Simulation summary

DFT-HSE06 run on Zn2SnSiSb4 (space group I-4) finished: average volume per atom = 29.6 Å³/atom
DFT-r2SCAN run on AgTi4Se8 (space group F-43m) finished: average volume per atom = 23.1 Å³/atom
DFT-r2SCAN run on PbEuZr2O6 (space group Imm2) finished: average volume per atom = 14.0 Å³/atom
PET-MAD-S 1.6+D3(BJ) (machine-learned potential) run on GaAl2P2Sb (space group I-4m2) finished: average volume per atom = 22.8 Å³/atom
r²SCAN+U run on Sr10CoFe4Mo5O30 (space group P-1) finished: average volume per atom = 12.5 Å³/atom
DFT-r2SCAN run on KEuMnH6 (space group F-43m) finished: average volume per atom = 12.0 Å³/atom
r²SCAN+U run on CsCrV2O7 (space group P2/c) finished: average volume per atom = 13.3 Å³/atom
DFT-r2SCAN run on Zr2TiCu (space group P42/mmc) finished: average volume per atom = 18.5 Å³/atom
r²SCAN+rVV10 run on C5H5O4Cl (space group P-1) finished: average volume per atom = 10.6 Å³/atom
DFT-r2SCAN run on CeAgNSe (space group P4/nmm) finished: average volume per atom = 18.9 Å³/atom
DFT-r2SCAN run on hafnium(IV) sulfide (HfS2) (space group Fd-3m) finished: average volume per atom = 23.2 Å³/atom
DFT-r2SCAN run on Sr3W2O9 (space group C2/c) finished: average volume per atom = 12.9 Å³/atom
r²SCAN+rVV10 run on NaCaMgCo2Ge2 (space group P4/nmm) finished: average volume per atom = 20.1 Å³/atom
DFT-PBEsol run on AlGa2P2Sb (space group Cm), under biaxial strain of +2% in the (100) plane finished: average volume per atom = 23.4 Å³/atom
r²SCAN+U run on BaNi(SeO4)2 (space group R-3) finished: average volume per atom = 13.6 Å³/atom
rMS-RPBEl run on HfCrN (space group P4/nmm), +2% [001] uniaxial strain finished: average volume per atom = 11.9 Å³/atom
DFT-HSE06 run on HgS2 (space group Pa-3) finished: average volume per atom = 22.2 Å³/atom
DFT-r2SCAN run on GaAl2As3 (space group P3m1), under biaxial strain of +3.6% in the (0001) plane finished: average volume per atom = 24.1 Å³/atom
DFT-r2SCAN run on PtNiAl2 (space group Pm-3m) finished: average volume per atom = 13.1 Å³/atom
DFT-PBEsol run on CaCoNiGa2 (space group P42/mmc) finished: average volume per atom = 16.1 Å³/atom
DFT-r2SCAN run on LaPd5Al2 (space group Immm) finished: average volume per atom = 17.6 Å³/atom
r²SCAN+rVV10 run on NaScPo2 (space group R-3m) finished: average volume per atom = 30.7 Å³/atom
r²SCAN+rVV10 run on C6H8MnN8O4 (space group Pnnm) finished: average volume per atom = 10.5 Å³/atom; vs observed: volume = 10.92 Å³/atom (293 K, diffraction)
DFT-r2SCAN run on Sr2Zn3AlSn4 (space group P-4m2) finished: average volume per atom = 24.8 Å³/atom
DFT-r2SCAN run on K2Cu3Br5 (space group C2/m) finished: average volume per atom = 25.6 Å³/atom
PET-MAD-S 1.6+D3(BJ) (machine-learned potential) run on K2MgH3F (space group Immm), at 3 GPa finished: average volume per atom = 13.8 Å³/atom
r²SCAN+rVV10 run on stannic selenide (SnSe2) (space group I-42d) finished: average volume per atom = 30.5 Å³/atom; vs observed: SnSe2 (P-3m1): volume = 25.64 Å³/atom (diffraction)
DFT-r2SCAN run on Sc4Mg11Si (space group P21/m) finished: average volume per atom = 22.9 Å³/atom
DFT-r2SCAN run on Fe3Zn (space group Pm-3m) finished: average volume per atom = 12.1 Å³/atom
DFT-r2SCAN run on YAg5Zn7 (space group Imm2) finished: average volume per atom = 17.0 Å³/atom
DFT-r2SCAN run on La3Ga2Ge3 (space group I4cm) finished: average volume per atom = 24.6 Å³/atom
DFT-r2SCAN run on La3ScIn2 (space group Cmmm) finished: average volume per atom = 30.7 Å³/atom